First-principles data

1. La3WO6(BO3) (space group P6_3): hybrid DFT (HSE06) volume 14 Å³ per atom [expt.: volume = 13.25 Å³/atom (diffraction)]
2. YMo2F11 (yttrium molybdenum fluoride) (space group Ibam): r2SCAN+U mean electron mass 3.00 electron masses
3. intermetallic VRuPdAu (space group Pmmm): PET-OMat-S (machine-learned potential) lowest optical phonon at the zone centre (negative if imaginary) -68.86 cm⁻¹
4. CaMgAu2 (space group P4/mmm): DFT (r2SCAN) lattice constant a 3.456 Å, lattice constant c 6.876 Å, density 9.269 g/cm³, mean distance to the nearest neighbour 2.928 Å
5. K2Zn(SeO3)2 (space group R-3m): DFT (r2SCAN) energy above hull 0.0 meV/atom, cohesive energy 3.74 eV/atom, density 4.04 g/cm³
6. Be3ZnPo4 (space group Pmn2_1), H interstitial defect (H_i): the study of a defect (r2SCAN, against HSE06's band edges) defect's formation energy in mid-gap, under the growth that favours it 1.22 eV
7. Zr2N (zirconium nitride) (space group P4_2/mnm), (2 0 1) slab: DFT (r2SCAN) surface energy 2.3 J/m²
8. Tl3Mn2VTe6 (thallium manganese vanadium telluride) (space group C2/m): r2SCAN+rVV10 calculated band gap 0.0 eV
9. ferroelectric orthorhombic HfO2 (210) grown on β-Mo2N (101), which rearranged: r2SCAN+rVV10 (remark: this method missed its lab check) static permittivity of the film along the normal 19.6
10. skutterudite LaCo4Sb12: DFT (r2SCAN) electrons per atom (filled shells, Sb 5s) 1.7, band centre from the Fermi level (filled shells, Sb 5s) -9.78 eV, electrons per atom (filled shells, Sb 5p) 3.3, band centre from the Fermi level (filled shells, Sb 5p) -3.66 eV
11. SrMg2Pd (space group Cmcm): DFT (r2SCAN) field gradient Vzz (Sr) 5.05 ×10²¹ V/m², field gradient's asymmetry (Sr) 0.77, quadrupole coupling size (Sr) 37.2 MHz, highest NQR line (Sr) 5.89 MHz, field gradient Vzz (Mg) 1.10 ×10²¹ V/m², field gradient's asymmetry (Mg) 0.64
12. intermetallic MnRh3Al2 (space group P4/mmm): DFT (r2SCAN) colour CIELAB (L*) 78, colour CIELAB (a*) 0.00, colour CIELAB (b*) 7, colour CIELAB (C*) 7
13. δ-Ni2Si (001) grown on hexagonal NiSb (10-11): r2SCAN+rVV10 work of separation 2.86 J/m², shortest distance across 2.15 Å, contact potential 0.08 eV
14. intermetallic CaCu8In3 (space group R3m): DFT (r2SCAN) resistivity times mean free path along worst axis 14.0 ×10⁻¹⁶ Ω m²
15. Fe2CoPdPt4 (space group P4mm): DFT (r2SCAN) mean Bader basin volume (Fe) 9.9 Å³, mean Bader basin volume (Co) 9.9 Å³, mean Bader basin volume (Pd) 14.3 Å³, mean Bader basin volume (Pt) 17.1 Å³
16. Pnnm Pd2B(101) on Fdd2 TiP2S6(100): r2SCAN+rVV10 shortest distance across 1.79 Å, interface dipole -0.27 eV
17. MgCdO2 (space group R-3m), interstitial Mg, in the growth that favours it most: r2SCAN with HSE06 band edges (remark: further charges may be stable) formation energy with Fermi level at valence band top (charge +2) 0.98 eV, formation energy with Fermi level at valence band top (charge +1) 3.73 eV
18. GeSCl (space group Cm): r2SCAN+rVV10 electron mass (along b) 0.18 m_e, electron mass (at 2° from [101]) 2.4 m_e, electron mass (at 26° from c) 5.5 m_e
19. AlSeCl (space group C2/m): r2SCAN+rVV10 energy of formation -1.4 eV per atom
20. Co2PdSe4 (cobalt palladium selenide) (space group P1), P1 ordering: hybrid DFT (HSE06) density of states within about 0.4 eV of the Fermi level 0.274 states/eV per atom
21. Bi2ThO4Se (space group P4/mmm): DFT (r2SCAN) energy above hull 34 meV/atom, cohesive energy 5.24 eV/atom, density 9.51 g/cm³, formation energy with spin-orbit coupling -2.081 eV/atom
22. intermetallic Sc3NiPd2Ga3 (space group P-62m): DFT (r2SCAN) volume 17 Å³ per atom
23. Li2Zn2AsP (space group Cm), uniaxial [100] strain of +1.2%: DFT-PBEsol lowest optical phonon at the zone centre (negative if imaginary) 84.55 cm⁻¹
24. intermetallic YPd2Au8 (space group C2/m): DFT (r2SCAN) mean interband ε2 from 800 to 2500 nm 41